Computed values

At the PBEsol level, tetragonal TaHfCN (P4/mmm) shows a resistivity ρ at 300 K of 15 uOhm cm.
At the WC level, TiHfCN (P3m1) shows a formation energy of -1.4 eV/atom.
At the PET-OMAD-S+D3(BJ) (machine-learned potential) level, layered LiCoO2 ((10-10) in-plane biaxial strain of -3%) shows a direction-averaged lattice contribution to the thermal conductivity at 300 K of 40.98 W m⁻¹ K⁻¹, a phonon thermal conductivity κ_ph in the plane normal to c at 300 K of 54.78 W m⁻¹ K⁻¹, a κ_L along the c axis at 300 K of 13.38 W m⁻¹ K⁻¹ and a directionally averaged lattice thermal conductivity at 300 K without isotope scattering of 41.95 W m⁻¹ K⁻¹. In the lab, unstrained LiCoO2 (R-3m) shows a thermal conductivity of 4 W/(m K) (polycrystal, 280 K, steady-state).
According to r²SCAN+U, monoclinic ZnCoF5 (C2/c) (spin polarization neglected) has a calculated E_g (direct) of 2.56 eV.